Calculated properties

| Crystal | Symmetry | Case | Functional | Volume [Å³ per atom] | expt. |
|---|---|---|---|---|---|
| B2 TaMo | - | - | GGA-PBE | 16.9 | - |
| tetragonal CaGe$_2$ | I4/mmm | - | r²SCAN | 25.1 | - |
| rhombohedral Mg$_2$PI | R$\bar{3}$m | - | LDA | 22.4 | - |
| cubic Ba$_3$PbS | Pm$\bar{3}$m | - | r²SCAN | 43.7 | - |
| monoclinic NaBO$_2$ | P2$_1$ | - | r2SCAN+rVV10 | 10.1 | NaBO2 (R-3c): volume 11.08 Å³/atom (diffraction) |
| InAlP2 | P3m1 | - | GGA-PBE | 23.6 | - |
| monoclinic EuP2O3N2 | C2 | - | r²SCAN | 12.7 | - |
| cubic BaSnO$_3$ | - | pressurized to 10 GPa | PBE+D3(BJ)+SOC | 13.7 | BaSnO3 (Pm-3m) at ambient pressure: volume 13.87 Å³/atom (diffraction) |
| trigonal GaSbBP$_3$ | P3m1 | - | PET-OMat-S (machine-learned potential) | 20.0 | - |
| rock-salt BaTe | Fm-3m | - | revPBE | 45.6 | volume 42.62 Å³/atom (diffraction) |
| BaSi3P2S4 | P1 | - | r2SCAN+rVV10 | 22.2 | - |
| FeVF6 | R-3 | - | HSE06 | 13.4 | - |